1. Li5PuO5 [C2/m, no. 12]: DFT-r2SCAN size of the spin moment per plutonium atom with spin-orbit interaction included 2.50 μ_B
2. BaSrIrAl [Cm]: DFT-PBEsol density of states within about 0.4 eV of the Fermi energy 0.829 states/eV per atom, Hill shear modulus 7.59 GPa, Hill Young's modulus EH 20.62 GPa, Poisson's ratio (Voigt–Reuss–Hill average) 0.359, longitudinal wave velocity of the polycrystalline aggregate 2.505 km s⁻¹, shear sound speed (polycrystalline) 1.175 km s⁻¹
3. InN [F-43m, no. 216]: WC average volume per atom 15.9 Å3/atom; vs expt.: InN (P63mc): volume 15.39 Å³/atom (diffraction)
4. Al5NAsP2Sb [Cm, no. 8]: DFT-PBEsol enthalpy of formation -0.45 eV/atom
5. Ca3Mg4Au4 [Immm, no. 71]: DFT-r2SCAN modulus of rigidity 21.1 GPa, Young modulus 56.4 GPa, Poisson's ratio σ 0.33, mass density 6.61 g/cc, bulk modulus −V(∂P/∂V) 56.8 GPa, universal elastic anisotropy index 0.82
6. Mn5O8 [R-3m, no. 166]: r2SCAN+U energy above hull (E_hull) 100 meV atom⁻¹, mass density 4.32 g/cc; vs expt.: Mn5O8 (phase not stated): density 4.85 g/cm³ (293 K)
7. fcc Al(110) deposited on orthorhombic LaOS(111): r2SCAN+rVV10 shortest film–substrate distance 1.81 Å, interface dipole 1.98 eV
8. Ge4Sb2Te7 [R-3m, no. 166], neutral antisite tellurium on the antimony sublattice, vs. pure elements, 52 atoms/cell: DFT-HSE06 (remark: doubtful: it includes the strain energy of another functional's geometry) energy of formation 1.37 eV
9. rhombohedral Y2C(10-14) deposited on orthorhombic AlInN2(110) [wurtzite (10-10)]: r2SCAN+rVV10 (remark: this method failed a lab check: work of separation) ideal work of separation 2.10 J/m2
10. AgInSbSe4 [Imma]: r2SCAN+rVV10 EFG Vzz (Ag) 1.76 ×10²¹ V/m², η of the EFG at Ag 0.19, EFG Vzz (In) 4.52 ×10²¹ V/m², η of the EFG at In 0.37, modulus of the indium nuclear quadrupole coupling e²Qq/h 84.4 MHz, highest In NQR frequency 13.9 MHz
11. orthorhombic Ag2SiO3(001) deposited on cubic AlP(110): r2SCAN+rVV10 ideal work of separation 2.06 J/m2, shortest film–substrate distance 1.75 Å, interface dipole 0.34 eV
12. Pb2TiO(SeO3)2ClF [P2_1, no. 4]: DFT-r2SCAN (remark: signs depend on the cell's orientation) electrooptic constant r61 -0.28 pm/V, electrooptic constant r63 0.20 pm/V
13. Bi2NiRuO8 [Cmmm, no. 65]: r2SCAN+U effective mass of holes in the c direction 0.77 mₑ, hole effective mass along the a axis 1.4 mₑ, b-axis hole effective mass 1.9 mₑ
14. YHf2Cu6 [P6/mmm]: DFT-r2SCAN Y 4d orbital occupancy per atom 2.5, occupied Y 4d band center relative to the Fermi level -2.41 eV, Hf 5d orbital occupancy per atom 3.2, occupied Hf 5d band center relative to the Fermi level -2.41 eV, Cu 3d orbital occupancy per atom 9.7, occupied Cu 3d band center relative to the Fermi level -3.35 eV
15. C6H11Cl13N2Zn6 [C2]: DFT-HSE06 calculated Eg^dir 5.22 eV, calculated energy gap including spin-orbit interaction 5.22 eV
16. HfV2Ni4As4 [Pm, no. 6]: DFT-r2SCAN 5d-projected local density of states at the Fermi level per eV per hafnium atom 0.42, 3d-projected local density of states at the Fermi level per eV per vanadium atom 0.73, 3d-projected local density of states at the Fermi level per eV per nickel atom 0.29, 4s-projected local density of states at the Fermi level per eV per arsenic atom 0.013, 4p-projected local density of states at the Fermi level per eV per arsenic atom 0.14